Calculations on rock salt ScAs (Fm-3m, No. 225) with r2SCAN yield a density of states within about 0.2 eV of the Fermi level of 0.108 states/eV per atom, a Drude plasma energy (mean over directions) of 2.591 eV and a resistivity times mean free path, ρλ (mean over directions) of 52.54 10⁻¹⁶ Ω m². With PBEsol, we obtain for YGaPb (F-43m, No. 216) a density of states within about 0.2 eV of the Fermi level of 0.738 states/eV per atom, a mean Fermi velocity of 5.266 10⁵ m/s, an elastic constant C11 of 59.46 GPa, an elastic constant C12 of 44.04 GPa and an elastic constant C44 of -13.75 GPa. Experiment gives Mo (Im-3m) a product of resistivity and mean free path of 7.7 10⁻¹⁶ Ω m² (film, 295 K, by Fuchs' model, Fuchs-Sondheimer fit of resistivity against thickness). Experiment gives unstrained Mo (Im-3m) a plasma energy of 7.46 eV (Drude fit by eye to infrared optical constants) and a plasma energy of 5.78 eV (from infrared Drude fit, optical). Calculations on bcc Mo (+0.8% equibiaxial strain in (001)) with PBEsol yield a density of states within about 0.2 eV of the Fermi level of 0.625 states/eV per atom, a mean Fermi velocity of 7.890 10⁵ m/s, a Drude plasma energy (mean over directions) of 8.693 eV, a Drude plasma energy (in the basal plane) of 8.653 eV, a Drude plasma energy (along c) of 8.771 eV and a resistivity times mean free path, ρλ (mean over directions) of 5.961 10⁻¹⁶ Ω m². With LDA, we obtain for hcp Ag (relaxed from hcp) a density of states within about 0.2 eV of the Fermi level of 0.290 states/eV per atom. Calculations on GaAlSb2 (C222) with PBE yield a density of states within about 0.2 eV of the Fermi level of 0.368 states/eV per atom and a mean Fermi velocity of 10.21 10⁵ m/s. With r2SCAN, we obtain for Ti<sub>2</sub>HfC<sub>3</sub> (I4/mmm, No. 139) (at the lattice parameters of Ti<sub>2</sub>VC<sub>3</sub>) a density of states within about 0.2 eV of the Fermi level of 0.108 states/eV per atom. Calculations on a sheet of GeSb2S4 (two layers, turned 180°, S over Sb) with rev-vdW-DF2 yield a density of states within about 0.2 eV of the Fermi level of 0.120 states/eV per atom and a binding energy of the two layers of 0.328 J/m². With LAK, we obtain for YB6 (Pm-3m) (+4.5% biaxial strain in the (001) plane) a density of states within about 0.2 eV of the Fermi level of 0.129 states/eV per atom. When Nb (Im-3m) at ambient pressure is measured, the plasma energy is 7.91 eV (from infrared Drude fit, optical) and the product of resistivity and mean free path is 3.72 10⁻¹⁶ Ω m² (the material constant of Mayadas et al.). With LDA, we obtain for Nb (Im-3m) (at 5 GPa) a density of states within about 0.2 eV of the Fermi level of 1.424 states/eV per atom, a mean Fermi velocity of 5.918 10⁵ m/s, a Drude plasma energy (mean over directions) of 9.756 eV and a resistivity times mean free path, ρλ (mean over directions) of 3.734 10⁻¹⁶ Ω m². Calculations on Ti2NbAl5 (P4/mmm) with PBE yield a density of states within about 0.2 eV of the Fermi level of 0.463 states/eV per atom. With r2SCAN, we obtain for NaIn<sub>2</sub> (P6<sub>3</sub>/mmc, No. 194) a density of states within about 0.2 eV of the Fermi level of 0.319 states/eV per atom, a shear modulus (Hill average) of 16.30 GPa, a Young's modulus (Hill average) of 41.76 GPa, an elastic constant C11 of 73.90 GPa, an elastic constant C12 of 22.60 GPa and an elastic constant C13 of 17.44 GPa. With PBEsol, we obtain for RhPtAgAl<sub>3</sub> (P4mm, No. 99) a density of states within about 0.2 eV of the Fermi level of 0.357 states/eV per atom, a Drude plasma energy (mean over directions) of 5.271 eV, a Drude plasma energy (in the basal plane) of 5.786 eV, a Drude plasma energy (along c) of 4.047 eV, a resistivity times mean free path, ρλ (mean over directions) of 12.59 10⁻¹⁶ Ω m² and a resistivity times mean free path, ρλ (in the basal plane) of 10.33 10⁻¹⁶ Ω m².